Simulation summary

delafossite copper(I) gallium oxide
functional: r2SCAN+U with the gap of HSE06, with independent particles
film's extinction coefficient k at 193 nm: 1.60
film's refractive index n at 193 nm: 1.85

tetragonal CdSnAs2(100)/tetragonal CdSnP2(100) heterointerface, fit 2
functional: r2SCAN+rVV10 with HSE06 band edges
remark: not checked against measurements
valence offset (film less substrate): 0.44 eV
conduction offset (film less substrate): -0.57 eV

BaSrCaB2O6 (Cm)
functional: r²SCAN
static permittivity: 12

K4Pu3HfS8 (R-3m)
functional: r2SCAN+rVV10
mean Bader charge (K): 0.80 e
mean Bader charge (Pu): 1.72 e
mean Bader charge (Hf): 2.23 e
mean Bader charge (S): -1.32 e

Y4Cu3O4S4 (I-42m)
functional: r²SCAN
wavelength (dip in reflectance): 570 nm
reflectance (dip in reflectance): 14 %

Fe2Pd9Zn (P4/mmm)
functional: r²SCAN
net moment: 0.8 μB per atom

Sr2MgIn2 (C2/m)
functional: r²SCAN
elastic constant (C44): 22.9 GPa
elastic constant (C55): 13.9 GPa
elastic constant (C66): 23.2 GPa
elastic constant (C15): -1.2 GPa
elastic constant (C25): -0.9 GPa
elastic constant (C35): 1.3 GPa

interfacial Sn occupying Ga or In lattice sites in the In0.5Ga0.5P/GaAs(001) heterostructure, 1.56×10¹⁴/cm²
functional: HSE06
segregation energy (from the interior of GaAs): -0.06 eV
segregation energy (from the interior of In0.5Ga0.5P): -0.12 eV
partition energy (inside In0.5Ga0.5P less inside GaAs): 0.06 eV

VNi9Zn2 (P4/mmm)
functional: r²SCAN
colour CIELAB (L*): 87
colour CIELAB (a*): 0.00
colour CIELAB (b*): 2
colour CIELAB (C*): 3

Tb3ONSe2 (C2/m), V on Tb's site, site 4i at 0.39 0 0.06, in the growth that favours it most
functional: r2SCAN with HSE06 band edges
remark: further charges may be stable
formation energy with Fermi level at valence band top (charge 0): 2.70 eV

ZnSeO3 (P21/c)
functional: r²SCAN
mean Bader basin volume (Zn): 10.2 Å³
mean Bader basin volume (Se): 16.2 Å³
mean Bader basin volume (O): 14.9 Å³

YNi2B2C (I4/mmm)
functional: RPBE
isotropic shear modulus: 71.7 GPa
isotropic Young's modulus: 189 GPa
isotropic Poisson's ratio: 0.317
elastic constant C11: 263 GPa
elastic constant C12: 126 GPa
elastic constant C13: 128 GPa
measured: C11 = 294 GPa (300 K, ultrasound), C12 = 143.9 GPa (77 K, ultrasonic phase method), C13 = 125 GPa (300 K, ultrasound)

Mg3Zr5 (Cmmm)
functional: r²SCAN
net moment: 0.0 μB per atom

Cs2RbPu3F12 (R-3m)
functional: r²SCAN
energy above hull: 130 meV/atom
cohesive energy: 4.89 eV/atom
density: 5.03 g/cm³
formation energy with spin-orbit coupling: -3.621 eV/atom

K2NaNiF6 (I4/mmm)
functional: r2SCAN+U
electrons per atom (filled shells, K 3p): 6.0
band centre from the valence band top (filled shells, K 3p): -10.66 eV
electrons per atom (filled shells, Ni 3d): 7.9
band centre from the valence band top (filled shells, Ni 3d): -3.31 eV
electrons per atom (filled shells, F 2p): 5.7
band centre from the valence band top (filled shells, F 2p): -2.54 eV

cubic K2SnCl6(110)/cubic BaSnO3(110) heterointerface
functional: r2SCAN+rVV10 with HSE06 band edges
valence offset (film less substrate): -1.02 eV
conduction offset (film less substrate): 0.0894 eV

AgSnVO5 (C2/c), (11-2)-oriented surface, O-terminated, with O and AgVO beneath, from the bulk band edges
functional: r²SCAN
surface ionization energy: 7.5 eV

Sr2VO3(PO4) (Cm)
functional: r²SCAN
largest longitudinal e: 0.11 C/m²
size of hydrostatic d: 1.8 pC/N
largest thickness coupling k2: 0.2 %
largest clamped film e31f: 0.16 C/m²
largest harvesting figure: 0.41 GPa

SrHf0.5Sn0.5O3/K0.5Ag0.5NbO3 on K0.5Ag0.5NbO3(001)
functional: a dielectric-dependent hybrid+SOC
hole barrier from the first layer into the second: -1.008 eV
computed first layer's gap: 7.012 eV
computed second layer's gap: 2.731 eV

LaAuBi (C2/m)
functional: r2SCAN+rVV10
interband ε2 (3 eV): 17
interband ε2 (5 eV): 7.5

InWO2 (C2/m)
functional: r2SCAN+U
computed band gap: 0.0 eV

Y2ScGa2 (C2/m)
functional: r²SCAN
energy of formation: -0.6 eV per atom

Li2CaGeO4 (lithium calcium germanate) (I-42m), temp. 300 K
functional: r²SCAN
lattice thermal conductivity: 7.5 W/(m K)
isotopically pure lattice thermal conductivity: 7.7 W/(m K)
lattice thermal conductivity in 100 nm grains: 5.8 W/(m K)
lattice thermal diffusivity: 2.7 mm²/s
isochoric heat capacity: 2.81 MJ/(m³ K)
heat capacity weighted anharmonic linewidth percent of frequency: 1.9

LaMg2Al (Cmcm)
functional: r²SCAN
permittivity at 633 nm (ε1): -9.2
permittivity at 633 nm (ε2): 27

EuGaTeO6 (P312)
functional: r²SCAN
effective density of valence states at 300 K: 2.2e+20 per cm³
distance to the next valence band of its spin: 0.05 eV
distance to the valence top of the other spin: 0.33 eV

tetragonal tin(II) oxide, dilute S solute
functional: r2SCAN+rVV10
remark: it replaces O
heat of solution at saturation: 1.66 eV
change of volume: 12.6 Å³ per solute atom
strongest binding with a neighbouring vacancy: 1.22 eV

Ba4CoNbO8 (Cmmm), (110)-oriented surface, terminated by half a plane of Co, with BaO beneath, from the bulk band edges
functional: r2SCAN+U
surface electron affinity: 2.2 eV

BaSrMgAsP (Cmc21), temp. 600 K
functional: r2SCAN+rVV10
lattice thermal conductivity (a): 2.1 W/(m K)
lattice thermal conductivity (b): 1.1 W/(m K)
lattice thermal conductivity (c): 1.3 W/(m K)

ZrSe (Cmcm)
functional: r²SCAN
density: 7.074 g/cm³
mean distance to the nearest neighbour: 2.755 Å
lattice constant a: 3.521 Å
lattice constant b: 6.109 Å
lattice constant c: 7.428 Å
mean distance from the Zr site to its 8 nearest neighbours: 2.946 Å

Li2Pb3ThTe6 (C2/m)
functional: r2SCAN+rVV10
mean Bader basin volume (Li): 4.5 Å³
mean Bader basin volume (Pb): 27.2 Å³
mean Bader basin volume (Th): 24.1 Å³
mean Bader basin volume (Te): 44.9 Å³

monoclinic ZrO2 (P21/c), F on O's site next to N on O's site
functional: r²SCAN
transition level above valence band (+3/0): 0.88 eV

Mg2RhGa3 (P63/mmc)
functional: r²SCAN
plasma frequency: 5.27 eV
rms Fermi velocity: 7.07 ×10⁵ m/s
resistivity times mean free path: 13.5 ×10⁻¹⁶ Ω m²
lowest plasma frequency: 5.07 eV
highest plasma frequency: 5.65 eV
resistivity times mean free path along best axis: 11.9 ×10⁻¹⁶ Ω m²